9R-BaRuO<sub>3</sub>
functional: RPBE
cell length a: 5.866 Å
lattice parameter c: 22.109 Å
observed: a = 5.75, c = 21.6 Å (9R, ceramic)

ZrPd (Cmcm)
functional: revPBE
cell length a: 3.391 Å
unit-cell parameter b: 10.471 Å
lattice parameter c: 4.405 Å

PuCo<sub>2</sub> (No. 227), Ru at the Co position, dopant: Ru, 6.25%
functional: PBEsol
remark: doubtful
cell length a: 6.952 Å
average distance from the dopant site to its 6 nearest neighbors: 2.529 Å
relative variation of the volume per atom: 1.341 %

arsenopyrite-type IrN<sub>2</sub>, +2.4% (010) biaxial strain
functional: HSE06
cell length a: 4.917 Å
unit-cell parameter b: 4.841 Å
lattice parameter c: 4.959 Å
density ρ: 13.03 g/cm^3
mean distance to the closest neighbouring atom: 1.626 Å
smallest first-neighbour distance of nitrogen: 1.424 Å

Zn<sub>4</sub>S<sub>2</sub>SeTe (No. 6)
functional: r2SCAN
cell length a: 6.537 Å
unit-cell parameter b: 3.987 Å
lattice parameter c: 6.893 Å
density ρ: 4.919 g/cm^3
mean distance to the closest neighbouring atom: 2.390 Å
angle between the a and c axes of the conventional cell: 90.06 °

half-Heusler TiNiSn (F-43m)
functional: BLYP
cell length a: 6.034 Å
observed: a = 5.935 Å (X-ray powder diffraction)

HgGaAlSe<sub>3</sub>Te (No. 1)
functional: HSE06
cell length a: 5.882 Å
unit-cell parameter b: 5.956 Å
lattice parameter c: 6.859 Å
density ρ: 5.628 g/cm^3
mean distance to the closest neighbouring atom: 2.479 Å

BiSb<sub>3</sub>Te<sub>6</sub> (No. 15)
functional: PBEsol
cell length a: 7.542 Å
unit-cell parameter b: 22.41 Å
lattice parameter c: 7.790 Å
density ρ: 7.152 g/cm^3
mean distance to the closest neighbouring atom: 3.079 Å
angle between the a and c axes of the conventional cell: 109.0 °

Fe<sub>3</sub>Pt (No. 223), moments aligned in the same direction
functional: PBEsol
cell length a: 4.657 Å
density ρ: 11.93 g/cm^3
mean distance to the closest neighbouring atom: 2.397 Å

cubic Laves phase LuIr<sub>2</sub>
functional: HSE06
cell length a: 7.457 Å
observed: a = 7.443 Å (diffraction)

HgSO<sub>4</sub> (No. 31)
functional: AM05
cell length a: 6.501 Å
unit-cell parameter b: 4.936 Å
lattice parameter c: 4.974 Å
observed: a = 6.572, b = 4.778, c = 4.812 Å (diffraction, on the paper's own axes)

Hf<sub>3</sub>SSe<sub>5</sub> (No. 146)
functional: r2SCAN+D3(BJ)
cell length a: 6.460 Å
lattice parameter c: 18.52 Å
density ρ: 7.160 g/cm^3
mean distance to the closest neighbouring atom: 2.609 Å
average distance from Se to its 3 nearest neighbors: 2.668 Å